CdThNAs (R-3m, #166)
functional: PBEsol
remark: without LO-TO splitting
highest Γ-point phonon frequency: 524 cm⁻¹

intermetallic LaPdGaAl (R3m, #160)
functional: PBEsol
remark: without LO-TO splitting
highest Γ-point phonon frequency: 296 cm⁻¹

In2P2S2Te5Se (P1), +1% uniaxial strain along [010], other dimensions held
functional: r2SCAN
remark: without LO-TO splitting
highest Γ-point phonon frequency: 518 cm⁻¹

intermetallic TaZrInAl (P4mm, #99)
functional: PET-OMAD-S (machine-learned potential)
remark: without LO-TO splitting
highest Γ-point phonon frequency: 319 cm⁻¹

Hf3GeO8 (I-42m, #121)
functional: r2SCAN
remark: without LO-TO splitting
highest Γ-point phonon frequency: 772 cm⁻¹

MgMn3O7 (R-3)
functional: r²SCAN+U
remark: without LO-TO splitting
highest Γ-point phonon frequency: 712 cm⁻¹

CdBeSe2 (Pmn21)
functional: r2SCAN
remark: without LO-TO splitting
highest Γ-point phonon frequency: 513 cm⁻¹

intermetallic HfAu4 (I4/m, #87), -0.5% [001] uniaxial strain
functional: r2SCAN
remark: without LO-TO splitting
highest Γ-point phonon frequency: 137 cm⁻¹

CsRb2SiF7 (P4/mbm)
functional: r2SCAN
remark: without LO-TO splitting
highest Γ-point phonon frequency: 759 cm⁻¹

BiIn2SbSe4 (P2/m, #10)
functional: SOGGA
remark: without LO-TO splitting
highest Γ-point phonon frequency: 137 cm⁻¹

Fe3Co4Al (P4/mmm)
functional: r2SCAN
remark: without LO-TO splitting
highest Γ-point phonon frequency: 361 cm⁻¹

AlZnAsS (R3m, #160)
functional: r2SCAN
remark: without LO-TO splitting
highest Γ-point phonon frequency: 409 cm⁻¹

C16H6Cl2N4 (P21/c), at 4 GPa
functional: rVV10
remark: without LO-TO splitting
highest Γ-point phonon frequency: 3152 cm⁻¹

In2Se5S (P1)
functional: rVV10
remark: without LO-TO splitting
highest Γ-point phonon frequency: 268 cm⁻¹

scandium cadmium bismuth oxide ScCd2BiO6 (R3, #146)
functional: SevenNet-0 (machine-learned potential)
remark: without LO-TO splitting
highest Γ-point phonon frequency: 626 cm⁻¹

InSn2I5 (I4/mcm)
functional: r²SCAN+rVV10
remark: has imaginary modes; without LO-TO splitting
highest Γ-point phonon frequency: 137 cm⁻¹

Rb2PdF6 (Fm-3m)
functional: r2SCAN
remark: without LO-TO splitting
highest Γ-point phonon frequency: 596 cm⁻¹

LiCsTeO4 (F-43m, #216)
functional: r²SCAN+D4
remark: without LO-TO splitting
highest Γ-point phonon frequency: 867 cm⁻¹

Mg3Hg3SSe5 (P3m1, #156)
functional: PET-MAD-S 1.6 (machine-learned potential)
remark: without LO-TO splitting
highest Γ-point phonon frequency: 315 cm⁻¹

barium yttrium nickel oxide BaY2NiO5 (Immm, #71)
functional: r²SCAN+U
remark: without LO-TO splitting
highest Γ-point phonon frequency: 769 cm⁻¹
expt.: highest zone-centre phonon 759 cm⁻¹ (295 K, infrared reflectivity)

CaCu2Al (P63/mmc)
functional: PET-OMat-S (machine-learned potential)
remark: without LO-TO splitting
highest Γ-point phonon frequency: 327 cm⁻¹

zinc yttrium scandium carbide ZnY2ScC (P4/mmm, #123)
functional: PET-MAD-S 1.6 (machine-learned potential)
remark: without LO-TO splitting
highest Γ-point phonon frequency: 478 cm⁻¹

L10 PtCo
functional: AM05
remark: without LO-TO splitting
highest Γ-point phonon frequency: 240 cm⁻¹

Ca3P6O6N8 (P-3)
functional: r2SCAN
remark: without LO-TO splitting
highest Γ-point phonon frequency: 1240 cm⁻¹